DFT results

Calculations on Sn₅In₂V₃ in Pmc2₁, no. 26 (NSP calculation) with r2SCAN yield a ΔHf of 0.02 eV per atom.

With r2SCAN+rVV10, we obtain for Rb3Tl4Br7 in Cmmm a ΔHf of -1.40 eV per atom.

Experimentally, GeO2 (phase not stated) has a formation enthalpy of -558 kJ/mol (298 K). With HSE06, we obtain for GeO2 in Pa-3 a ΔHf of -1.45 eV per atom.

With TM, we obtain for VMn2Si in P4/mmm a ΔHf of -0.56 eV per atom.

With r2SCAN+rVV10, we obtain for C₁₈H₂₄MgN₂O₁₀ in P1̄, no. 2 a ΔHf of -0.58 eV per atom.

Calculations on Al₃Cu₂RhZr₃ in P6̄2m, no. 189 with r2SCAN yield a ΔHf of -0.65 eV per atom.

When ZnTe (F-43m) is measured, the formation enthalpy is -120 kJ/mol, or -0.61 eV/atom (298 K, thermochemical tables). With r2SCAN, we obtain for ZnTe in F-43m a ΔHf of -0.57 eV per atom.

With r2SCAN, we obtain for Pt₂RuSc₄ in R3̄m, no. 166 a ΔHf of -1.03 eV per atom.

With r2SCAN, we obtain for V₂GdCs₃O₈ in P3̄m1, no. 164 a ΔHf of -2.77 eV per atom.

Calculations on VCs₃F₆ in R3̄m, no. 166 with r2SCAN+U yield a ΔHf of -3.15 eV per atom.

Calculations on Fe₂ScSiC in Cmcm, no. 63 with r2SCAN yield a ΔHf of -0.42 eV per atom.

Calculations on PaCa₂Rb₃Te₆ in C2/m, no. 12 with r2SCAN+rVV10 yield a ΔHf of -1.49 eV per atom.

Calculations on MnTlBr₃ in Pnma, no. 62 with r2SCAN+U+rVV10 yield a ΔHf of -1.16 eV per atom.

Calculations on Rh₂ErSi₂ in I4/mmm, no. 139 with r2SCAN yield a ΔHf of -1.20 eV per atom.

Calculations on GaScO₃ in C2/m, no. 12 with PBEsol yield a ΔHf of -2.78 eV per atom.

With PBEsol, we obtain for Zn₂AgAu₂Sr in P3̄m1, no. 164 a ΔHf of -0.40 eV per atom.

With r2SCAN, we obtain for Pd12In3Al in P4/mmm a ΔHf of -0.50 eV per atom.

Calculations on SnAu₂P₂ in Cmcm, no. 63 with r2SCAN yield a ΔHf of -0.13 eV per atom.

With r2SCAN, we obtain for a chemically disordered alloy of Cr₀.₇₇₈Ta₀.₂₂₂Si₂ in P6₂22, no. 180 a ΔHf of -0.23 eV per atom.

Calculations on SnCu₂MgS₄ in P4̄2m, no. 111 with HSE06 yield a ΔHf of -0.72 eV per atom.

With r2SCAN+U, we obtain for Pu₂KF₈ in C2/m, no. 12 a ΔHf of -3.90 eV per atom.

With PBEsol, we obtain for Al₄InP₄Sb in R3m, no. 160 a ΔHf of -0.37 eV per atom.

Calculations on LiPd4O5 in P2/m with r2SCAN yield a ΔHf of -0.85 eV per atom.

With r2SCAN, we obtain for FeSb₂O₆ in P4₂/mnm, no. 136 a ΔHf of -1.55 eV per atom.

With MACE-MPA-0 (machine-learned potential), we obtain for GaIn₃P₃Sb in Cm, no. 8 a ΔHf of -0.19 eV per atom.

With r2SCAN+rVV10, we obtain for La3ZrSb5 in P63/mcm a ΔHf of -1.25 eV per atom.

Calculations on Al₆MoZr in P4/mmm, no. 123 with r2SCAN yield a ΔHf of -0.41 eV per atom.

With LDA, we obtain for Sc2MnMoO6 in R3 (remark: doubtful: it includes the strain energy of another functional's geometry) a ΔHf of -2.96 eV per atom.

Calculations on Sr₃Ba₂P₃H in P6₃cm, no. 185 with r2SCAN yield a ΔHf of -1.16 eV per atom.

With HSE06, we obtain for Sc5AlN6 in Pmmm (remark: doubtful: it includes the strain energy of another functional's geometry) a ΔHf of -1.94 eV per atom.

Calculations on Sn₂LiNaTe₃ in P6₃mc, no. 186 with r2SCANh yield a ΔHf of -0.62 eV per atom.

With r2SCAN+rVV10, we obtain for BaTe₂ in C2/c, no. 15 a ΔHf of -1.40 eV per atom.